Reported measurements

C60 (rhombohedral polymerised C60 (Rh-C60), R-3m, hexagonal axes, 180 atoms per cell) by measurement -> conventional cell volume 1792 Å³
KTeAu (P63/mmc, 6 atoms per cell, diffraction) by measurement -> conventional cell volume 182.1 Å³
U3Bi4Ni3 (cubic Y3Sb4Au3-type, I-43d, 40 atoms per cell, single crystal, diffraction) by measurement -> conventional cell volume 879 Å³
YbMnO3 (Pnma, 20 atoms per cell, diffraction) by measurement -> conventional cell volume 220.4 Å³